r2SCAN meta-GGA run on tetragonal LaNiAsN [No. 129] finished: formation enthalpy = -0.82 eV atom⁻¹
r2SCAN meta-GGA run on cubic Ba₂MgOsO₆ [No. 225] finished: lowest plasma energy Ep over electric-field directions = 1.60 eV, solar absorptance of a flat surface = 79 %, −ε′/ε″ (633 nm) = 0.00, R(633 nm) = 18 %, luminous transmittance in daylight (10 nm film) = 83 %, polarization-dependent reflectance difference (633 nm) = 0 points
DFT (PBEsol) run on cubic InBTeF₄ [No. 216], at the lattice parameters of InBSeF₄ finished: density of states within about 0.2 eV of the Fermi energy = 0.053 states/eV per atom
r2SCAN+U+rVV10 run on K2Mn2(SO4)3 [P213] finished: atomic volume = 13.4 Å³/atom [observed: volume = 13.59 Å³/atom (diffraction)]
r2SCAN meta-GGA run on hexagonal SrCo₂Al₉ [No. 191] finished: theoretical energy gap = 0.00 eV [observed: band gap = 0 eV (a metal, no gap)]
r2SCAN meta-GGA run on HgSnF6 [R-3] finished: ρ = 5.91 g cm⁻³, E_hull (compound itself excluded from the hull) = -32 meV atom⁻¹, cohesive energy per atom = 3.42 eV atom⁻¹
r2SCAN+rVV10 run on MgS2O7 [P-1] (remark: without LO-TO splitting) finished: highest optical phonon frequency at Γ = 1374 cm-1
DFT (PBEsol) run on tetragonal ordered KAl₀.₅In₀.₅Te₂ [No. 121] finished: atomic volume = 32.3 Å³/atom
r2SCAN+rVV10 run on monoclinic KNiO [No. 12] finished: theoretical Eg (direct) = 0.50 eV
r2SCAN meta-GGA run on monoclinic Zn₂Al₂SbN₅ [No. 5] finished: formation enthalpy = -0.62 eV atom⁻¹
DFT (PBE) run on trigonal Cs₂AgScCl₆ [No. 164] finished: formation enthalpy = -2.03 eV atom⁻¹
PET-OMAD-S (machine-learned potential) run on rock salt TaC [No. 225], at a pressure of 8 GPa (remark: without LO-TO splitting) finished: highest optical phonon frequency at Γ = 589 cm-1
r2SCAN+rVV10 run on rock-salt AgCl [Fm-3m] finished: ρ = 5.72 g cm⁻³, E_hull (compound itself excluded from the hull) = -49 meV atom⁻¹, cohesive energy per atom = 2.91 eV atom⁻¹ [observed: density = 5.56 g/cm³ (cerargyrite, given as specific gravity), cohesive energy = 127 kcal/mol (six-coordinate structure)]
a learned potential, on a structure that the potential relaxed and DFT didn't run on monoclinic Cs₃NiGeO₅ [No. 12] finished: mean atomic volume of the structure optimised with a machine-learned potential and not with DFT = 22.36 Å³/atom, formation energy from a machine-learning potential on its own relaxed structure without DFT relaxation = -1.704 eV atom⁻¹, ΔE_MLIP vs. competing phases (MLIP-relaxed, not DFT-relaxed) = 38 meV atom⁻¹
r2SCAN meta-GGA run on rhombohedral Zn₂P₂Se₆ [No. 148] finished: electron band mass = 0.21 m_e
r2SCAN meta-GGA run on orthorhombic TaO₂Cl [No. 63] (remark: without LO-TO splitting) finished: highest optical phonon frequency at Γ = 673 cm-1
PET-MAD-S 1.6 (machine-learned potential) run on trigonal WSiC₂ [No. 156] finished: lowest ω_opt(Γ) (< 0 if imaginary) = 54.05 cm-1
r2SCAN meta-GGA run on monoclinic AgAs₂O₆ [No. 15] finished: theoretical energy gap = 0.69 eV
AM05 run on fluorite CdF2 [Fm-3m], -0.8% biaxial strain in the (001) plane finished: theoretical energy gap = 3.00 eV [observed: unstrained CdF2 (Fm-3m): band gap = 8.0 eV (approximate value)]
r2SCAN meta-GGA run on orthorhombic Ba₂YbPt₂ [No. 71] finished: ρ = 9.14 g cm⁻³, cohesive energy per atom = 4.28 eV atom⁻¹, electronic density of states at the Fermi level N(EF) = 0.87 per eV per atom
HSE06 hybrid DFT run on monoclinic Ba(N₃)₂ [No. 12] finished: ε(0) = 7.1 [observed: Ba(N3)2 (P21/m): static permittivity = 7.7]
DFT (PBEsol) run on cubic BiRhSe [No. 198] finished: formation enthalpy = -0.44 eV atom⁻¹
r2SCAN, from the optical spectrum run on tetragonal PbY₂O₂ [No. 139] finished: free-carrier plasma energy = 4.94 eV
r2SCAN+rVV10 run on monoclinic Sr₂H₂IBr [No. 11] finished: ρ = 4.52 g cm⁻³, E_hull (compound itself excluded from the hull) = 12 meV atom⁻¹, cohesive energy per atom = 3.41 eV atom⁻¹